Task: estimate the DFT-PBEsol result for TaW2Cr [Imm2].
Answer: volume 15.1 Å3/atom

Task: estimate the DFT (r2SCAN) result for Ca5Au2In [I4/mcm].
Answer: volume 29.4 Å3/atom

Q: What does r²SCAN+U give for BaCaFe4O7 [Cc]?
A: The volume is 14.0 Å3/atom.

Q: What does optB86b-vdW give for pyrite-type PdSe2?
A: The volume is 20.1 Å3/atom.
In the lab, PdSe2 (Pbca) shows a volume of 21.20 Å³/atom (diffraction).

Q: What does PET-MAD-S 1.6 (machine-learned potential) give for wurtzite AlN [P63mc]?
A: The volume is 10.4 Å3/atom.
Measurements on it find a volume of 10.43 Å³/atom (diffraction).

Q: What does DFT (r2SCAN) give for CaYPt4Sn2 [P-6m2]?
A: The volume is 20.3 Å3/atom.

Task: estimate the SG4 result for RuZrNbN2 [R3m].
Answer: volume 12.1 Å3/atom

Q: What does DFT (r2SCAN) give for ScRu2Al2 [P4/mbm]?
A: The volume is 15.3 Å3/atom.

Q: What does SevenNet-0+D3(BJ) (machine-learned potential) give for MgHfN2 [Fdd2]?
A: The volume is 14.0 Å3/atom.

Q: What does DFT (r2SCAN) give for Ti3Pd [Pm-3n]?
A: The volume is 16.0 Å3/atom.

Task: estimate the r²SCAN+rVV10 result for K2Cd2SnTe4 [C2/m].
Answer: volume 34.2 Å3/atom

Q: What does DFT (r2SCAN) give for Er12Re5C15 [P-62m]?
A: The volume is 15.3 Å3/atom.

Q: What does DFT (r2SCAN) give for YSc3Pd8Cu4 [Immm] (+1.5% uniaxial strain along [001])?
A: The volume is 15.7 Å3/atom.

Task: estimate the PET-OMAD-S (machine-learned potential) result for AuIn2Ga [R3m].
Answer: volume 22.8 Å3/atom

Task: estimate the DFT-PBEsol result for PbSbO2I [P21/m].
Answer: volume 23.6 Å3/atom

Q: What does PET-MAD-S 1.6 (machine-learned potential) give for NiPdAg2O4 [P2/m] (+1% biaxial strain in the (001) plane)?
A: The volume is 12.6 Å3/atom.